Mn1 O4 Si1 V1 [#74] | r2SCAN+U | V/N: 10 Å³/atom
Al4 Li1 Ni3 [#123] | r²SCAN | net magnetic moment μ: 0.0 μB/atom
Ba(N3)Cl [I-4m2] | r²SCAN | D_calc: 3.07 g/cm³ | formation energy with respect to competing phases: 91 meV per atom | E_coh: 4.54 eV atom⁻¹
delafossite YCuO2 [#166] | r²SCAN | V/N: 15 Å³/atom
Au1 F6 Hg2 Nb1 [#162] | r²SCAN | transparency bandwidth above the lowest plasmon energy: 0.00 eV | bandwidth of hyperbolic dispersion: 2.56 eV | C*ab: 18 | lightness L*: 81 | red–green coordinate a*: 0.00 | yellowness (b*): 18
Bi2 C43 O9 [#150] | r2SCAN+rVV10 | D_calc: 3.44 g/cm³ | formation energy with respect to competing phases: 13 meV per atom | E_coh: 7.07 eV atom⁻¹ | density of states at the Fermi energy: 0.00 per eV per atom
Y2GeO5 [C2/c] | r²SCAN (remark: without LO-TO splitting) | maximum zone-center phonon frequency (no LO-TO splitting): 821 cm^-1
Co1 Cu1 Li2 O4 [#10] | r2SCAN+U | V/N: 8 Å³/atom
Mg1 O6 Zn5 [#8], temperature: 300, bands: hse06, carriers: electrons, doping: 19 | AMSET (r2SCAN's bands fitted to HSE06's, without spin-orbit coupling) | ratio of POP to total scattering rate for electrons in the pristine crystal at room temperature: 65 % | polar optical phonon scattering rate of electrons in the pure crystal at room temperature: 18.5 per ps | AMSET thermopower at n = 10¹⁹ cm⁻³ and T = 300 K: -130 μV/K | n-type power factor anisotropy at room temperature (AMSET, best-axis peak over worst-axis value at the same doping): 1.1
BaBiO2Cl [Cmcm], -2% biaxial strain in the (001) plane | LDA | longest center-to-vertex distance in the O coordination polyhedron: 2.174 Å | lattice strain perpendicular to the (001) planes: 0.941 %
B1 hafnium monocarbide, P = 8 GPa | GGA-PBEsol | DOS within ~0.2 eV of EF: 0.143 states/eV per atom | GH: 208.1 GPa | polycrystalline Young's modulus (Hill): 502.9 GPa | C11: 627.2 GPa | C12: 116.9 GPa | C44: 181.6 GPa; vs experiment: HfC (B1 NaCl, Fm-3m) at ambient pressure: C12 = 114 GPa (298 K); HfC (Fm-3m) at ambient pressure: shear modulus = 179 GPa (ceramic, 298 K, self-bonded sintered compact), Young's modulus = 428 GPa (nanoindentation), C11 = 500 GPa, C44 = 180 GPa
Dy1 Nb1 O6 Pb2 [#146] | r²SCAN (remark: 4f levels left out) | theoretical E_gap: 3.4 eV
O28 Rb6 V11 [#8] | r2SCAN+U | V/N: 16 Å³/atom
Cr2 Ni2 O7 [#162] | r2SCAN+rVV10 | theoretical E_gap: 0.0 eV
Be1 F9 Ni2 [#1] | r2SCAN+U | ΔEf: -2.1 eV atom⁻¹
MgZnO2 [R3m] | GGA-PBEsol | ΔEf: -2.1 eV atom⁻¹